Computed values

## Te2Th (P-3m1, No. 164)
HSE06+D3 results
formation energy: -1.27 eV/atom

## PdSe3Sn (C2/m, No. 12)
r2SCAN+rVV10 results
formation energy: -0.37 eV/atom

## C13H12N2O (P-1, No. 2)
r2SCAN+rVV10 results
formation energy: -0.11 eV/atom

## AlAsSe (P2_1/m, No. 11)
r2SCAN+D3(BJ) results
formation energy: -0.61 eV/atom

## CaNb2O6 (C2/m, No. 12)
BEEF-vdW results
formation energy: -2.96 eV/atom
measured: CaNb2O6 (Pbcn): formation enthalpy = -2675.2 kJ/mol (298 K)

## CrS2Se6Ti3 (Cm, No. 8)
r2SCAN+rVV10 results
formation energy: -1.19 eV/atom

## Ru3NiSi2 (P-4m2)
PBEsol results
formation energy: -0.19 eV/atom

## Mn2PaTaO8 (Imm2)
r2SCAN+U results
formation energy: -2.71 eV/atom

## CuPt-type AgPd
r²SCAN results
formation energy: -0.08 eV/atom

## O4RbSe (P-1, No. 2)
PBEsol results
formation energy: -1.00 eV/atom

## Br8Cu3Tl (Pm, No. 6)
r2SCAN+U+rVV10 results
formation energy: -0.45 eV/atom

## C2In3Y7 (Cmmm, No. 65)
r²SCAN results
formation energy: -0.64 eV/atom

## AlMgPt (P-62m, No. 189)
r²SCAN results
formation energy: -0.89 eV/atom

## orthorhombic perovskite BaO3Pu
r2SCAN+U results
formation energy: -3.38 eV/atom
measured: formation enthalpy = -1661 kJ/mol (a second-law value, by Knudsen-cell mass spectrometry)

## GeNiO6Pt (Cm, No. 8)
mBEEF results
remark: doubtful: it includes the strain energy of another functional's geometry
formation energy: -1.08 eV/atom

## BaSn2Te3 (P-3m1, No. 164), ordered, space group P3m1, 17% unlike pairs
r²SCAN results
formation energy: -0.84 eV/atom

## Ba2GeSnZn2 (P-6m2, No. 187)
SevenNet-l3i5 (machine-learned potential) results
formation energy: -0.52 eV/atom

## S7TaTeW3 (P3m1, No. 156)
r2SCAN+rVV10 results
remark: doubtful: it includes the strain energy of another functional's geometry
formation energy: -0.90 eV/atom

## Ag7BrCl2S2 (Imm2, No. 44)
r²SCAN results
formation energy: -0.29 eV/atom

## MoNb2O6 (Pbcn, No. 60)
r²SCAN results
formation energy: -2.57 eV/atom

## langasite-type Ca3Ga3O14Si2Ta
r²SCAN results
formation energy: -2.91 eV/atom

## TlSnCl3 (Cmcm)
r2SCAN+rVV10 results
formation energy: -1.20 eV/atom

## O13V6 (C2/m, No. 12)
PBE+U results
formation energy: -2.41 eV/atom
measured: formation enthalpy = -4455 kJ/mol

## BiO4Ta (Pnna, No. 52)
revPBE+D3 results
formation energy: -2.16 eV/atom